At the r2SCAN+rVV10 level, Er6CoBr10 in P-1 (at 600 K) shows a 3rd-order/2nd-order force ratio in percent for thermal displacements with classical statistics of 28, a percentage share of four-phonon interactions in the scattering of heat-conducting phonons of 16 and a tunnelling contribution as a percentage of thermal conductivity of 24.

According to SevenNet-l3i5 (machine-learned potential), CrSn12 in Im-3 has an average volume per atom of 26.6 Å^3/atom.

At the DFT-r2SCAN level, BaLuCuFeO5 in P4mm (remark: not the ground state) shows a net magnetization of 0.54 μB per atom.

According to DFT-r2SCAN, CaScAg2Pb2 in P-3m1 (remark: without LO-TO splitting) has a maximum zone-center phonon frequency (no LO-TO splitting) of 196 cm⁻¹.

At the DFT-r2SCAN level, Pd5PbSb in P4/mmm shows a reflectance at a wavelength of 450 nm of 53 %, a reflectance at a wavelength of 550 nm of 63 %, a reflectance at a wavelength of 633 nm of 68 % and a reflectance at a wavelength of 650 nm of 68 %.

According to DFT-HSE06, AgHg2PO4 in Pbam has a theoretical band gap of 2.35 eV.

According to DFT-r2SCAN, Zr4GaC2 in P63/mmc has a G of 81 GPa and a tensile modulus of 203 GPa.

At the r2SCAN with HSE06 band edges level, barium at the potassium position in KTP-type potassium germanyl phosphate (Wyck. 4a, frac. coords. 0.11 0.19 0, most defect-favoring growth limit) shows a ΔHf (EF = E_VBM + Eg/2) of 0.15 eV.

At the r2SCAN+rVV10 level, orthorhombic CsCuO(100) grown on monoclinic bismuth vanadate (010) shows a work of separation W_sep of 0.559 J/m2, a shortest interatomic distance across the interface of 2.95 Å and an interfacial dipole energy of -2.12 eV.

According to r2SCAN + spin-orbit coupling, Zr2Be17 in R-3m (remark: The undoped crystal's own electrons and holes change the coefficient by 10 μV/K or more up to 10²¹ per cm³ at 300 K, up to 10²¹ at 600 K and up to 10²¹ at 900 K, and the second set's often at heavier doping and lower temperature too. Those values hang on the overlap, and on giving electrons and holes the same relaxation time) has a thermopower of the undoped material at 300 K assuming DOS-proportional scattering of 0 μV/K, a thermopower of the undoped material at 600 K assuming DOS-proportional scattering of 5 μV/K and a thermopower of the undoped material at 900 K assuming DOS-proportional scattering of 5 μV/K.

According to r2SCAN+U+rVV10, Ni(BF4)2 in C2/c has an abs(CQ) for B of 0.826 MHz and a frequency of the uppermost B NQR line of 0.414 MHz.

According to DFT-PBEsol, CaZn3O4 in R3m has a minimum optical phonon frequency ω_min at the Γ point (imaginary modes negative) of 36.76 cm⁻¹.

At the DFT-r2SCAN level, Rb2OsO2F4 in C2/m shows an average QTAIM atomic volume of Rb of 24.1 Å^3, an average QTAIM atomic volume of Os of 10.3 Å^3, an average QTAIM atomic volume of O of 15.6 Å^3 and an average QTAIM atomic volume of F of 14.4 Å^3.

According to DFT-r2SCAN, YTaRu2 in Fm-3m has an optical dielectric constant (real part, 633 nm) of -0.18 and an imaginary part of the dielectric constant at a wavelength of 633 nm of 20.

According to DFT-r2SCAN, AgAsO3 in R-3 has a principal EFG component Vzz at the O site of -12.0 ×10²¹ V/m², an asymmetry parameter η of the O EFG tensor of 0.70, an abs(CQ) for O of 7.43 MHz and a frequency of the uppermost O NQR line of 2.07 MHz.

According to DFT-PBEsol, Cd5SSe3Te in R3m has an average volume per atom of 22.7 Å^3/atom.

According to DFT-r2SCAN, MnZnGe in F-43m has a maximum on-site magnetic moment of 3.57 μB, a volume magnetization μ0M of 0.81 T, a magnitude of the spin polarization at the Fermi level of 29 % and an energy change from FM to the most stable non-FM ordering of 159 meV per magnetic atom.

According to DFT-r2SCAN, the SiO0.8N0.8/indium arsenide insulator-semiconductor interface (remark: a learned potential made the glass; this method failed its lab check) has an insulator density of 2.489 g/cm³ and an optical dielectric constant of the insulator of 2.884.

At the DFT-HSE06 level, a statistically disordered mixed crystal of La0.25Bi0.75VO4 in I41/amd shows a band gap to the lowest conduction band at (0.5, 0, 0.5) on the Brillouin zone boundary of 4.17 eV and an Eg to the CB edge at Γ of 4.31 eV.

At the DFT-r2SCAN level, Ba2Au4Ga3Si in P-4m2 shows a Drude plasma frequency of 4.25 eV, a √⟨v_F²⟩ of 5.32 ×10⁵ m/s, a product of electrical resistivity ρ and carrier mean free path λ of 15.7 ×10⁻¹⁶ Ω m², a minimum plasma energy ħω_p of 2.51 eV, an ωp,max of 4.89 eV and a resistivity scaling figure of merit ρλ for the best axis of 11.5 ×10⁻¹⁶ Ω m².

According to DFT-r2SCAN, SrAuGa in Imm2 has a DOS at the Fermi level of 0.49 per eV per atom.

According to DFT-HSE06, FrCoFeF6 in Imma has a highest Fe on-site moment magnitude within atom-centered spheres of 4.11 μB, a highest Co on-site moment magnitude within atom-centered spheres of 2.62 μB and a highest F on-site moment magnitude within atom-centered spheres of 0.14 μB.

According to HSE06 + spin-orbit coupling, hole carriers in tantalum(V) oxide (Ta2O5) in C2 has a peak relaxation-time-normalized power factor at 300 K of 15 ×10¹⁰ W/(m K² s), a peak relaxation-time-normalized power factor at 600 K of 43 ×10¹⁰ W/(m K² s) and a peak relaxation-time-normalized power factor at 900 K of 63 ×10¹⁰ W/(m K² s).

At the r2SCAN+rVV10 level, CsBiCuBr5 in C2/c shows a theoretical spin-orbit-corrected direct band-gap energy of 0.79 eV.

At the r2SCAN+U level, a random alloy of Ni0.25Mn0.75O in Fm-3m shows an avg. NN spacing (Ni–O) of 2.14 Å and an avg. NN spacing (Mn–O) of 2.20 Å.

According to DFT-PBEsol, MgZnTe2 in I-42d (+1% biaxial strain in the (110) plane, other dimensions held) has a minimum optical phonon frequency ω_min at the Γ point (imaginary modes negative) of 52.98 cm⁻¹.

According to r2SCAN+U, Li2FeSnO4 in C2/c has an O 2p electron count per atom (filled states) of 5.2 and an occupied O 2p band centre relative to the VBM of -3.91 eV.

At the r2SCAN+rVV10 level, alpha-caesium lead iodide shows a distance to the convex hull of 59 meV/atom, an atomisation energy per atom of 2.79 eV per atom, a mass per unit volume of 4.86 g/cm³ and a spin-orbit-corrected formation energy per atom of -1.082 eV per atom. In experiments on CsPbI3 (Pnma), the formation enthalpy is -538.9 kJ/mol (solution calorimetry in DMSO).

According to MS-B86bl, Au4Al in Cmmm has a density of states N(E) averaged over approximately EF ± 0.2 eV of 0.288 states/eV per atom.

At the DFT-r2SCAN level, Bi2CrO6 in Aea2 shows an O a-axis RMS displacement at 298 K of 0.137 Å, a √⟨u_b²⟩ of O at 298 K of 0.121 Å and an rms thermal displacement of O atoms parallel to c at 298 K of 0.129 Å.

According to DFT-r2SCAN, LaY3 in R-3m has a net magnetization of 0.00 μB per atom.

At the DFT-r2SCAN level, PtAuGa4 in P4/mmm shows a Pt 5d electron count per atom (filled states) of 8.9, a Pt 5d-band center vs. EF (occupied states) of -4.10 eV, an Au 5d electron count per atom (filled states) of 9.5, an Au 5d-band center vs. EF (occupied states) of -5.69 eV, a Ga 4s electron count per atom (filled states) of 1.2 and a Ga 4s-band center vs. EF (occupied states) of -6.60 eV.